First-principles data

We ran PBEsol on rock salt cesium iodide (CsI) and found that its mean linear thermal expansion coefficient at 300 K is 40.51 10⁻⁶/K, its mean Grüneisen parameter at 300 K is 1.656, its heat capacity at constant pressure at 300 K is 52.64 J/(mol K) and its entropy at 298.15 K is 126.18 J/(mol K). In experiments on CsI (B2, Pm-3m), the standard entropy is 123.1 J/(mol K) (298.15 K). In experiments on CsI (CsCl type, Pm-3m), the Grüneisen parameter is 1.94 (286 K, from expansion, bulk modulus and heat capacity, ultrasonic pulse). In experiments on CsI (Pm-3m), the linear thermal expansion coefficient is 50 10⁻⁶/K (298 to 323 K) and the heat capacity is 52.8 J/(mol K) (298.15 K, evaluated compilation).
When cubic Al3GaAs4 (P-43m, No. 215) is calculated with PBEsol, the mean linear thermal expansion coefficient at 300 K is 4.416 10⁻⁶/K, the mean Grüneisen parameter at 300 K is 0.585, the heat capacity at constant pressure at 300 K is 179.36 J/(mol K) and the entropy at 298.15 K is 232.32 J/(mol K).